Calculated properties

With r²SCAN, we obtain for Sr2CoO4 (I4/mmm) a Curie temperature T_C of 529 K, a magnetic ordering temperature in the mean-field approximation of 954 K, a Curie–Weiss temperature of 954 K and an energy width of the spin-wave spectrum of 417 meV. Experimentally, Sr2CoO4 (K2NiF4 type, I4/mmm) has a Curie temperature of 250 K (film).
Calculations on La2 O7 Rh2 (Fd3̄m) with r²SCAN yield a Curie temperature T_C of 152 K, a magnetic ordering temperature in the mean-field approximation of 275 K, a Curie–Weiss temperature of 275 K and an energy width of the spin-wave spectrum of 200 meV.
With r²SCAN+U, we obtain for MgV4O8 (Cm) a Curie temperature T_C of 204 K, a magnetic ordering temperature in the mean-field approximation of 332 K, a Curie–Weiss temperature of 286 K, an energy width of the spin-wave spectrum of 268 meV, a spin-wave exchange stiffness D of 157 meV Å² and an exchange stiffness A of 2.5 pJ/m.
With r²SCAN, we obtain for O6 Pd1 Rh2 Zn1 (Cmmm) a Curie temperature T_C of 172 K, a magnetic ordering temperature in the mean-field approximation of 224 K, a Curie–Weiss temperature of 224 K and an energy width of the spin-wave spectrum of 230 meV.
Calculations on Cl6 Ti1 Tl3 (P2₁/c) with r²SCAN+U+rVV10 yield a Curie temperature T_C of 1.1 K, a magnetic ordering temperature in the mean-field approximation of 1.5 K, a Curie–Weiss temperature of 1.5 K, an energy width of the spin-wave spectrum of 1.3 meV, a spin-wave exchange stiffness D of 6.0 meV Å² and an exchange stiffness A of 0.01 pJ/m.
Calculations on AgNiCrF6 (P-31c) with r²SCAN+U yield a Curie temperature T_C of 1.5 K, a magnetic ordering temperature in the mean-field approximation of 2.6 K, a Curie–Weiss temperature of -2.1 K, an energy width of the spin-wave spectrum of 0.58 meV, a spin-wave exchange stiffness D of 3.9 meV Å² and an exchange stiffness A of 0.01 pJ/m.
Calculations on trippkeite (copper(II) metaarsenite) with r²SCAN yield a Curie temperature T_C of 15 K, a magnetic ordering temperature in the mean-field approximation of 37 K, a Curie–Weiss temperature of 37 K, an energy width of the spin-wave spectrum of 49 meV, a spin-wave exchange stiffness D of 24 meV Å² and an exchange stiffness A of 0.09 pJ/m. In the lab, it shows a Curie temperature of 7.4 K (by heat capacity, on randomly oriented crystals) and a Curie-Weiss temperature of 39 K (from the magnetic susceptibility, on randomly oriented crystals).
With r²SCAN, we obtain for La3 Si2 (P4/mbm) a Curie temperature T_C of 42 K, a magnetic ordering temperature in the mean-field approximation of 59 K, a Curie–Weiss temperature of 57 K and an energy width of the spin-wave spectrum of 240 meV.
With r²SCAN, we obtain for Ti3TaFe2 (P4/mmm) a Curie temperature T_C of 338 K, a magnetic ordering temperature in the mean-field approximation of 434 K and a Curie–Weiss temperature of 434 K.
With r²SCAN+U, we obtain for Cd2Mn3O8 (C2/m) a Curie temperature T_C of 47 K, a magnetic ordering temperature in the mean-field approximation of 96 K, a Curie–Weiss temperature of 94 K, an energy width of the spin-wave spectrum of 28 meV, a spin-wave exchange stiffness D of 14 meV Å² and an exchange stiffness A of 0.35 pJ/m.